Calculated properties

Ga4SnSe7 [Pc] by PBE -> mean atomic volume 28.2 Å³ per atom; vs measured: volume 26.25 Å³/atom (293 K, diffraction)
Ta2Si3C5 [P3m1, no. 156] by r2SCAN -> density of states N(E) averaged over approximately EF ± 0.2 eV 0.284 states/eV per atom
YPd2Al [R-3m, no. 166] by r2SCAN -> electric field gradient Vzz at Y -6.93 ×10²¹ V/m², EFG asymmetry parameter η at the Y site 0.00, electric field gradient Vzz at Pd 8.85 ×10²¹ V/m², EFG asymmetry parameter η at the Pd site 0.00, magnitude of e²qQ/h at the Pd site 141 MHz, highest nuclear quadrupole resonance frequency of palladium 42.4 MHz
Ca3BiO6 [R-3], neutral Ca-on-Bi antisite (site 1 of 2), 40-atom cell, from the pure elements by MACE-MPA-0 (machine-learned potential) -> formation energy 1.84 eV
ScIrZn2 [Pmmn, no. 59] by r2SCAN -> electronic DOS at the Fermi energy 0.44 per eV per atom
orthorhombic NiGe [Pnma, no. 62], under uniaxial strain of +3% in the [010] direction by r2SCAN -> maximum distance from Ni to its first-shell neighbors 2.855 Å, mean transverse strain ε_trans -1.107 %
V2Mo3Ru [I4_1/amd, no. 141] by r2SCAN -> formation enthalpy -0.12 eV atom⁻¹
amorphous Zr0.67Lu0.33O0.734N0.734 by r²SCAN+rVV10 (remark: a learned potential made the glass) -> electronic contribution to the dielectric constant 5.95, ε(0) 25.3